Formula & Space group & Case & Functional & Result & observed \\
\hline
indium monotelluride & R-3m & - & r2SCAN & crystal density 5.35 g/cm3; signed distance to the hull of all other phases (positive above) -50 meV atom⁻¹; cohesive energy E_c 2.81 eV atom⁻¹ & InTe (I4/mcm): density 6.29 g/cm³ (298 K) \\
Li5NaO3 & R-3m & - & HSE06 & computed E_g^dir 1.47 eV & - \\
LuTe2Tl & R-3m & - & r2SCAN+rVV10 & maximum Brillouin figure of merit n⁷p²/(ρv) 3825.1 10⁻⁹ m² s/kg; orientation-averaged dn/dp 44.49 10⁻³ per GPa; stress-optical constant C_max 52.9 per TPa; maximum acousto-optic figure of merit M_2 for longitudinal waves 155.33 10⁻¹⁵ s³/kg & - \\
zirconium dioxide & P4_2/nmc & uniaxial [110] strain of +3%, laterally clamped & PBEsol & ΔE vs. the undeformed cell 13.35 meV atom⁻¹; σ_uniaxial (tensile > 0) 13.11 GPa & - \\
rock-salt niobium monocarbide & - & +3% isotropic strain within the (001) plane & PBE & density of electronic states g(E) within roughly 0.2 eV on either side of the Fermi level 0.396 states/eV per atom; ⟨v_F⟩ 7.643 10⁵ m/s; intraband plasma frequency ω_p (isotropic average) 7.174 eV; ab-plane unscreened plasma frequency 7.096 eV; intraband plasma energy for polarisation parallel to the c axis 7.328 eV; bulk resistivity × MFP, directional mean 7.407 10⁻¹⁶ Ω m² & - \\
CsNbO3 & P4mm & - & r2SCAN+rVV10 & V/N 17.7 Å³/atom & CsNbO3 (P21/c): volume 18.67 Å³/atom (diffraction) \\
YBi2O3Cl3 & C2/m & - & r2SCAN+D4 & V/N 18.4 Å³/atom & - \\
AlBaGa & P-6m2 & - & RPBE & density of electronic states g(E) within roughly 0.2 eV on either side of the Fermi level 0.674 states/eV per atom; ⟨v_F⟩ 2.889 10⁵ m/s & - \\
B1 yttrium nitride & - & - & r2SCAN, averaged at 300 K & average hole effective mass 0.50 m_0 & - \\
Ca2CdO6U & P2_1/c & - & HSE06 & computed E_gap 3.73 eV & - \\
Ir3Pt & Pm-3m & - & PBEsol & crystal density 22.45 g/cm3; ⟨d_NN⟩ 2.723 Å; a 3.850 Å; average nearest-neighbor distance around Pt (CN = 12) 2.723 Å; average nearest-neighbor distance around Ir (CN = 12) 2.723 Å & - \\
Be2O8P2Pb & P2_1/c & - & r2SCAN, of the electrons alone, at long wavelengths & optical birefringence 0.035; n 1.740 & - \\
potassium fluorosilicate & P-3m1 & - & HSE06 & total magnetic moment per atom 0.00 μB/atom & - \\
ZrBr2 & P63/mmc & - & r2SCAN+rVV10 & exfoliation energy 17.0 meV/Å^2 & - \\
NaAg2BiCl6 & R-3 & temperature: 300 & PET-OMAD, anharmonic (SCPH) (on a structure that the potential relaxed and DFT didn't) & lowest static phonon frequency in the supercell at 300 K (SCPH, machine-learned potential) 13 cm⁻¹; static-limit frequency of the lowest-lying mode that doubles the unit cell, from SCPH at 300 K with a machine-learned force field 13 cm⁻¹; anharmonicity measure σ^A at 300 K (SCPH, MLIP) 0.48; vibrational contribution to the free energy at 300 K by SCPH with a machine-learned force field (MLFF) -60.7 meV atom⁻¹; dynamical stabilization temperature (SCPH, machine-learned potential) 0.0 K & - \\
Al3As2Sb & P3m1 & - & HSE06 & computed minimum direct energy gap 1.400 eV & - \\